Within WC, HgPbS (space group P3m1) (on the lattice of HgSnS) is found to have a density of states within about 0.2 eV of the Fermi level of 0.172 states/eV per atom and a mean Fermi velocity of 6.798 10⁵ m/s. Within r²SCAN, LaSc$_{4}$Pd$_{5}$ (space group #123) is found to have an absorption of a small sphere in water (400 to 700 nm) of 29 μm²/μm³ and an absorption of a small sphere in water (700 to 1350 nm) of 6.1 μm²/μm³. Within r²SCAN+rVV10, C$_{12}$H$_{8}$MnN$_{2}$Se$_{3}$Sn (space group #2) is found to have a sizes of spin moments (with spin-orbit coupling, Mn) of 4.10 μB. Within r²SCAN, SrMg6Sn6 (space group Immm) is found to have a permittivity at 633 nm (ε1) of -1.5 and a permittivity at 633 nm (ε2) of 32. Rb$_{3}$TiBr$_{6}$ (space group #14) was studied in r²SCAN+U+rVV10, where its nearest neighbours (Ti–Br) equals 2.59 Å and its nearest neighbours (Rb–Br) equals 3.27 Å. Within r²SCAN, PbVOF5 (space group Pbcm) is found to have a hole mass (along c) of 0.41 m_e, a hole mass (along b) of 3.7 m_e and a hole mass (along a) of 7.5 m_e. Within r²SCAN, Rb$_{2}$SrPuO$_{4}$ (space group #10) is found to have a nearest neighbours (Pu–O) of 2.18 Å, a nearest neighbours (Sr–O) of 2.52 Å and a nearest neighbours (Rb–O) of 2.86 Å. RbTlBr2 (space group P4/mmm) was studied in r²SCAN + SOC, where its valence spin splitting equals 0.00 meV, its valence spin splitting coefficient α equals 0.00 eV Å, its conduction spin splitting equals 0.00 meV and its conduction spin splitting coefficient α equals 0.00 eV Å. Within r²SCAN shifted to the HSE06 gap, AgBO2 (space group Cc) is found to have an onset of direct absorption at 1 per μm of 4.52 eV, a calculated onset above band gap of 1.75 eV, an onset of direct absorption at 10 per μm of 5.37 eV, a direct absorption at 589 nm of 0.00 per μm and an efficiency of an ideal solar cell 0.5 μm thick by direct absorption of 1.8 %. Within PBEsol, SrCa$_{2}$LiN (space group #123) is found to have a volume of 25.9 Å³/atom. Within HSE06 + SOC, p-type carriers in monoclinic Cu2HgS3SeSn (space group Cm) is found to have a highest power factor over relaxation time (300 K) of 13 ×10¹⁰ W/(m K² s), a highest power factor over relaxation time (600 K) of 39 ×10¹⁰ W/(m K² s) and a highest power factor over relaxation time (900 K) of 67 ×10¹⁰ W/(m K² s). Within r²SCAN, Sc$_{4}$RuCu$_{3}$ (space group #229) is found to have a shear modulus of 47 GPa and a Young's modulus of 123 GPa. monoclinic calcium carbide-III was studied in HSE06, where its lattice constant a equals 7.200 Å, its lattice constant b equals 3.834 Å, its lattice constant c equals 7.378 Å, its density equals 2.187 g/cm³, its mean distance to the nearest neighbour equals 1.684 Å and its β of the conventional cell equals 107.0 °. As measured, it has a = 7.226, b = 3.853, c = 7.376 Å (X-ray powder diffraction refinement, on the paper's own axes) and a density of 2.17 g/cm³ (III, X-ray density). Within r²SCAN, HfTi5N4 (space group C2/m) is found to have a states at Fermi level with spin-orbit coupling of 0.51 per eV per atom and a cohesive energy with spin-orbit coupling of 6.44 eV/atom. Y$_{4}$SiSe$_{3}$ (space group #65) was studied in r²SCAN, where its mean Bader basin volume (Y) equals 16.1 Å³, its mean Bader basin volume (Si) equals 33.7 Å³ and its mean Bader basin volume (Se) equals 32.4 Å³. Within r²SCAN+rVV10, C6H12N2S2 (space group P21/c) is found to have a highest phonon frequency of 3351 cm-1, a highest longitudinal phonon frequency at gamma of 3351 cm-1, a mean phonon frequency of 1242 cm-1, a Debye temperature of the mean phonon frequency of 2382 K, a widest phonon gap of 1483 cm-1 and a zero point energy of 231.0 meV/atom. Within r²SCAN+rVV10, Ta8WOsSb2 (space group P-4m2) is found to have a bulk modulus of 226 GPa. Within HSE06, Ca2BiMnO6 (space group P21/m) is found to have a calculated band gap of 1.60 eV. Holes in As2Se2S (space group C2/m) was studied in r²SCAN + SOC (remark: The undoped crystal's own electrons and holes change the coefficient by 10 μV/K or more up to 10¹⁹ per cm³ at 900 K, and the second set's often at heavier doping and lower temperature too. Those values hang on the gap, and on giving electrons and holes the same relaxation time. r2SCAN usually makes a gap too narrow. HSE06 gives these bands a gap of 1.18 eV), where its Seebeck coefficient at 300 K (doping 1e+18 per cm³) equals 546 μV/K, its Seebeck coefficient at 300 K (doping 1e+19 per cm³) equals 351 μV/K, its Seebeck coefficient at 300 K (doping 1e+20 per cm³) equals 177 μV/K and its Seebeck coefficient at 300 K (doping 1e+21 per cm³) equals 54 μV/K. Ge substituting for Bi (site 2 of 2) in CsRbBi2S4 (space group C2) (25% Ge) was studied in TASK, where its calculated widest gap near the Fermi level equals 2.554 eV and its calculated gap between filled and empty levels equals 0.000 eV. α-Si3N4 (space group P31c) was studied in r²SCAN, where its largest longitudinal e equals 0.16 C/m², its largest longitudinal d equals 0.4 pC/N, its largest shear d equals 0.5 pC/N, its size of hydrostatic d equals 0.2 pC/N, its largest longitudinal g equals 5.6 mV m/N and its largest thickness coupling k2 equals 0.1 %. Sr$_{3}$Pd$_{7}$Sb$_{2}$ (space group #10) was studied in r²SCAN, where its mean interband ε2 from 800 to 2500 nm equals 27. Within r²SCAN, Ti8AlBi2 (space group C2/m) is found to have an electrons per atom (filled shells, Ti 3d) of 2.9, a band centre from the Fermi level (filled shells, Ti 3d) of -1.28 eV, an electrons per atom (filled shells, Al 3p) of 2.7, a band centre from the Fermi level (filled shells, Al 3p) of -2.45 eV, an electrons per atom (filled shells, Bi 6s) of 1.7 and a band centre from the Fermi level (filled shells, Bi 6s) of -11.78 eV. Within r²SCAN, Y$_{6}$BS$_{5}$ (space group #12) is found to have a plasma frequency of 4.40 eV, a rms Fermi velocity of 6.95 ×10⁵ m/s, a resistivity times mean free path of 18.2 ×10⁻¹⁶ Ω m², a lowest plasma frequency of 4.30 eV, a highest plasma frequency of 4.53 eV and a resistivity times mean free path along best axis of 16.9 ×10⁻¹⁶ Ω m².